formula, space group, case, functional, remark, result, measured
monoclinic SnBaS2, P2_1/c, -, Boltzmann equation in r²SCAN+rVV10, -, "off-diagonal share of the lattice thermal conductivity at 300 K from r2SCAN Boltzmann transport 8.22 %; ratio of maximum to minimum directional lattice thermal conductivity at 300 K from the Boltzmann transport equation with the r2SCAN functional 2.29; lattice contribution to the thermal conductivity along the least conducting axis at 300 K, calculated by solving the BTE with the r²SCAN functional 0.81 W m⁻¹ K⁻¹; mean ratio of phonon line width to phonon frequency at 300 K (DFT-BTE, r2SCAN) 2.33 %; κl,avg (300 K, phonon BTE, r2SCAN) 1.32 W m⁻¹ K⁻¹", -
hexagonal Ni13Tb3B2, P6/mmm, -, r2SCAN, -, n(Tb 5d) per atom summed over filled states 2.3; DOS-weighted average of E − EF over occupied Tb 5d states -2.96 eV; n(Ni 3d) per atom summed over filled states 8.8; DOS-weighted average of E − EF over occupied Ni 3d states -2.08 eV; n(B 2p) per atom summed over filled states 2.7; DOS-weighted average of E − EF over occupied B 2p states -4.47 eV, -
monoclinic C15H10KNO5, P2_1, -, r²SCAN+rVV10, -, Bader partial charge averaged over K sites 0.89 e; Bader partial charge averaged over C sites 0.35 e; Bader partial charge averaged over O sites -1.25 e; Bader partial charge averaged over N sites -1.24 e; Bader partial charge averaged over H sites 0.13 e, -
tetragonal ZnCu2Y2, P4/mbm, -, r2SCAN, -, computed band gap 0.0 eV, -
U2BiSbTe2, P21/m, 2 + 2 superlattice, HSE06, doubtful: it includes the strain energy of another functional's geometry, formation energy per atom -1.1 eV/atom, -
BiAgCs2Cl6 double perovskite, -, -, r²SCAN+D3, -, volume per atom 31 Å^3/atom, "volume 31.43 Å³/atom (293 K, diffraction)"
rhombohedral WCoZn2O6, R3, at T = 300 K, r²SCAN+U, -, frequency at which the normalised accumulated lattice thermal conductivity for 100 nm crystallites reaches 50% 73 cm^-1; frequency at which the normalised accumulated lattice thermal conductivity for 100 nm crystallites reaches 90% 289 cm^-1, -
monoclinic NbMnCaN3, Cc, -, r2SCAN, -, shear modulus G 39 GPa; Young's modulus E 105 GPa, -
orthorhombic Zr5GeBi2, Pbam, -, r2SCAN, -, Vzz(Ge) 9.16 ×10²¹ V/m²; ηQ(Ge) 0.29; Ge quadrupolar coupling constant CQ (absolute value) 43.4 MHz; max. NQR freq. (Ge) 7.18 MHz; Vzz(Bi) -11.4 ×10²¹ V/m²; ηQ(Bi) 0.26, -
tetragonal Ni2ZrSi2, I4/mmm, -, r2SCAN, -, Bader partial charge averaged over Zr sites 1.68 e; Bader partial charge averaged over Ni sites -0.62 e; Bader partial charge averaged over Si sites -0.22 e, -
LaPS, Pnma, at 600 K, r2SCAN, -, frequency at which the normalised accumulated lattice thermal conductivity for 100 nm crystallites reaches 50% 69 cm^-1; frequency at which the normalised accumulated lattice thermal conductivity for 100 nm crystallites reaches 90% 148 cm^-1, -
Na2TiV2O6, C2/m, -, r²SCAN+U, -, effective mass of electrons 2.70 mₑ, -
K4ZnBi2, C2221, -, r²SCAN + SOC, -, band gap Eg including spin-orbit coupling (r2SCAN) 0.58 eV, -
orthorhombic AlMn, Pmma, -, r2SCAN, -, unscreened Drude plasma energy 2.96 eV; lowest of the three principal unscreened plasma energies 2.76 eV; energy of the lowest plasmon mode 17.64 eV; −ε′/ε″ (633 nm) 0.16; solar absorptance at zero transmittance 42 %; visible transmittance T_vis at a film thickness of 10 nm 25 %, -
orthorhombic Sr3Li4As2P2, Immm, -, r2SCAN, -, energy separation between the two highest valence bands 0.49 eV, -
tetragonal FePuC2, P4/nmm, -, r2SCAN, -, DOS(EF) (with SOC) 0.47 per eV per atom, -